r2SCAN+rVV10 predicts that cubic YP(100) on top of chalcopyrite AgInTe₂(001) (remark: this method failed a lab check: work of separation) has a work of separation of 0.62 J/m².
r²SCAN gives BaRbF₆ (space group Pm3̄) a calculated smallest direct gap of 2.41 eV.
r²SCAN predicts that Au₄Mg₂ScY (space group R3̄m) has a L* of 77, a CIELAB a* of 9, a CIELAB b* of 7 and a CIELAB chroma C* of 12.
r²SCAN predicts that PdCs₂Te₂ (space group Immm) has a lowest zone-centre optic mode frequency (negative when imaginary) of 36.51 cm-1, a ⟨ε∞⟩ of 6.480 and a n_avg (long-wavelength limit, mean over directions) of 2.546.
r2SCAN with spin–orbit coupling predicts that holes in Bi₂Ca₂O₅ (space group P2₁/c) has a Seebeck coefficient S at T = 600 K and doping concentration 1e+18 cm⁻³ of 661 uV/K, a Seebeck coefficient S at T = 600 K and doping concentration 1e+19 cm⁻³ of 464 uV/K, a Seebeck coefficient S at T = 600 K and doping concentration 1e+20 cm⁻³ of 271 uV/K and a Seebeck coefficient S at T = 600 K and doping concentration 1e+21 cm⁻³ of 99 uV/K.
r2SCAN+rVV10 gives Pm-3m PrHg(110) on Fm-3m RbF(100) a shortest interatomic distance across the interface of 2.41 angstrom and an interface dipole Δ of 3.47 eV.
HSE predicts that powellite (MoCaO₄) (-2% biaxial strain in the (001) plane) has a calculated band gap of 4.9 eV. When unstrained MoCaO4 (I41/a) is measured, the band gap is 3.87 eV (powder, optical band gap).
r²SCAN predicts that Fe2Pd8Sn (space group C2/m) has a calculated band gap of 0.0 eV.
r2SCAN+rVV10 gives amorphous Si₂₇.₅Sr₈.₇O₆₃.₈ (remark: a learned potential made the glass) a Cahill-Pohl minimum thermal conductivity at 300 K of 0.90 W/(m·K), a high-temperature minimum thermal conductivity (Cahill model) of 1.0 W/(m·K), a longitudinal sound velocity of 4.96 km/s and a transverse speed of sound of 2.88 km/s.
r²SCAN predicts that Au₂BaKH₆ (space group C2/c) has a density of states at the Fermi energy including spin-orbit interaction of 0.27 per eV per atom.
r²SCAN gives Rh₂YSi (space group P6₃/mmc) (remark: metallic, and in good metals electrons carry most of the heat) an electronic thermal conductivity from the Wiedemann–Franz law at 300 K of 20 W/(m·K), a K/G of 2.17, a longitudinal sound velocity of 5.78 km/s, a transverse sound velocity of 3.09 km/s, a mean sound velocity vm of 3.45 km/s, a Debye temperature of 403 K and an amorphous limit of the lattice thermal conductivity of 1.0 W/(m·K).
r2SCAN+rVV10 predicts that Au₂PbCl₈ (space group I422) has an energy above the ground-state hull of 0.0 meV/atom, a cohesive energy of 2.68 eV per atom, a mass density of 5.05 g/cm3 and a DFT+SOC formation energy of -0.727 eV per atom.
r²SCAN predicts that sodalite-type Na₄Ga₃Ge₃O₁₂BH₄ has a one-dimensional r.m.s. amplitude of vibration of sodium atoms at 298 K of 0.129 angstrom, a one-dimensional r.m.s. amplitude of vibration of gallium atoms at 298 K of 0.092 angstrom, a one-dimensional r.m.s. amplitude of vibration of germanium atoms at 298 K of 0.088 angstrom, a one-dimensional r.m.s. amplitude of vibration of hydrogen atoms at 298 K of 0.229 angstrom, a one-dimensional r.m.s. amplitude of vibration of boron atoms at 298 K of 0.145 angstrom and a one-dimensional r.m.s. amplitude of vibration of oxygen atoms at 298 K of 0.115 angstrom.
r2SCAN+U gives W₂CrYO₈ (space group P2/c) a per-atom electron population of the occupied O(2p) states of 4.9 and an oxygen 2p band centre (filled states only, valence band top at zero) of -4.80 eV.
HSE12 predicts that Pt₅NiTi (space group P4/mmm) has a magnetic moment per atom of 0.4 μB per atom.
r²SCAN predicts that YRhGa (space group Pnma) (remark: without LO-TO splitting) has a highest optical phonon frequency at Γ of 202 cm-1.